Within r2SCAN meta-GGA, monoclinic Y6Te5S in C2/m is found to have a shear modulus of 33 GPa and a Young's modulus of 85 GPa.
Within r2SCAN meta-GGA, trigonal Pa2GeSbH2 in P-3m1 is found to have a theoretical least direct gap of 0.18 eV and a theoretical band gap with spin-orbit coupling of 0.00 eV.
tetragonal CsMg4Bi3 in P4/mmm was studied in r2SCAN meta-GGA, where its lowest optical phonon at the zone centre (negative if imaginary) equals 39.15 cm⁻¹.
Within r2SCAN meta-GGA, monoclinic BaPd3Si5 in Cm is found to have an energy of formation of -0.4 eV per atom.
triclinic Gd6IrCl10 in P-1 was studied in r²SCAN+rVV10, where its electrons per atom (filled shells, Cl 3p) equals 5.4 and its band centre from the valence band top (filled shells, Cl 3p) equals -5.90 eV.
Within r2SCAN meta-GGA, Hf2FeP in P21/m is found to have a theoretical band gap of 0.0 eV.
trigonal CsPm(SO4)2 in P-3 was studied in r2SCAN meta-GGA, where its nearest neighbours (S–O) equals 1.45 Å, its nearest neighbours (Pm–O) equals 2.33 Å and its nearest neighbours (Cs–O) equals 3.27 Å.
SrCoPaO5 in C2/c was studied in r²SCAN+U, where its hole mass (at 15° from [101]) equals 2.8 m_e, its hole mass (along b) equals 17 m_e and its hole mass (at 8° from [10−1]) equals 20 m_e.
Within r2SCAN meta-GGA, orthorhombic MgRh2P in Cmcm is found to have a unscreened plasma energy of free electrons of 4.12 eV, a least unscreened plasma energy over polarisations of 3.07 eV, a lowest plasmon of 20.99 eV, a sunlight absorbed by an opaque piece of 48 %, a daylight through a 10 nm film of 34 % and a width of hyperbolic range of 0.00 eV.
hexagonal Hf4C3As in P63/mmc was studied in r2SCAN meta-GGA, where its bulk modulus equals 209 GPa.
Within DFT (PBEsol), cubic La3CSb in Pm-3m is found to have a volume of 27 Å³ per atom.
Within r²SCAN0, cubic perovskite TlMnCl3 in Pm-3m (remark: in its own antiferromagnetic order) is found to have a net moment of 0.0 μB per atom.
monoclinic RhIr2 in C2/m was studied in r2SCAN meta-GGA, where its depth of absorption at 30.4 nm by TDDFT equals 13.0 nm, its depth of absorption at 58.4 nm by TDDFT equals 3.5 nm, its reflectance at 30.4 nm by TDDFT equals 3.12 % and its reflectance at 58.4 nm by TDDFT equals 30.1 %.
Within DFT (PBEsol), CsVTe3 in C2221 is found to have a lowest optical phonon at the zone centre (negative if imaginary) of 36.23 cm⁻¹.
Within SevenNet-0+D3(BJ) (machine-learned potential), wakefieldite (yttrium vanadate) is found to have a volume of 14 Å³ per atom. Experiment gives it a volume of 13.28 Å³/atom (diffraction).
Within r²SCAN with HSE06 band edges, a F_Se center in cubic MgZn7Se8 in F-43m (at (0.13, 0.13, 0.13), Wyckoff 16e, for the growth condition that minimizes the defect's E_f) is found to have a formation energy with Fermi level in mid gap of 1.57 eV.